First-principles data

[r²SCAN] F8Li2NaTi (P2/m): occupation n_3d per Ti atom = 1.7, centre of gravity of the occupied Ti 3d states with respect to the top of the valence band = -2.88 eV, occupation n_2p per F atom = 5.6, centre of gravity of the occupied F 2p states with respect to the top of the valence band = -1.56 eV
[MACE-MPA-0 (machine-learned potential)] Cu2NiPt (P4/mmm) (remark: without LO-TO splitting): top zone-centre optical mode = 225 cm^-1
[HSE06] monoclinic O2Zr, migration of the Sn interstitial, charge state 0 (remark: this method missed its lab check): activation energy for migration along [1 0 1] = 2.00 eV
[r²SCAN] B2Nb3Sn2Ti (P3m1): electric field gradient Vzz at Ti = 2.24 ×10²¹ V/m², asymmetry parameter of the electric field gradient at Ti = 0.00, abs(CQ) for Ti = 13.4 MHz, highest-frequency Ti NQR line = 2.87 MHz
[r²SCAN] SrNiP2 (Cmcm): resistivity–mean free path product along the worst axis = 44.3 ×10⁻¹⁶ Ω m²
[r²SCAN] hexagonal PbPt: atomic volume = 22.3 Å^3/atom; vs experiment: volume = 21.49 Å³/atom (diffraction)
[r²SCAN] NiPtSc (Pnma): mass density = 10.28 g/cm3, cohesive energy (E_coh) = 5.56 eV/atom, DOS at EF = 0.709 per eV per atom
[r²SCAN+rVV10] SrInAs (Pnma): electric field gradient Vzz at Sr = 3.43 ×10²¹ V/m², asymmetry parameter of the electric field gradient at Sr = 0.09, abs(CQ) for Sr = 25.3 MHz, highest-frequency Sr NQR line = 4.21 MHz, electric field gradient Vzz at In = 12.0 ×10²¹ V/m², asymmetry parameter of the electric field gradient at In = 0.56
[PBEsol] BiF3 (P63/mmc), at 7.5 GPa: atomic volume = 12.2 Å^3/atom; vs experiment: BiF3 (Fm-3m) at ambient pressure: volume = 12.10 Å³/atom (295 K, diffraction)
[r²SCAN+rVV10] CaRhSiSr (R3m): calculated E_gap = 0.00 eV
[r²SCAN] Ba2PtZn2 (C2/m): width of the hyperbolic frequency range = 0.00 eV, ⟨ε2^inter⟩ (800–2500 nm) = 34
[r²SCAN+SOC] Ge4STe3 (P2/c), conduction electrons (remark: The undoped crystal's own electrons and holes change the coefficient by 10 μV/K or more up to 10¹⁹ per cm³ at 600 K and up to 10²⁰ at 900 K, and the second set's often at heavier doping and lower temperature too. Those values, of which some even have their sign reversed, hang on the gap, and on giving electrons and holes the same relaxation time. r2SCAN usually makes a gap too narrow. HSE06 gives these bands a gap of 0.65 eV): highest power factor normalised by the relaxation time at 300 K = 33 ×10¹⁰ W/(m K² s), highest power factor normalised by the relaxation time at 600 K = 99 ×10¹⁰ W/(m K² s), highest power factor normalised by the relaxation time at 900 K = 160 ×10¹⁰ W/(m K² s)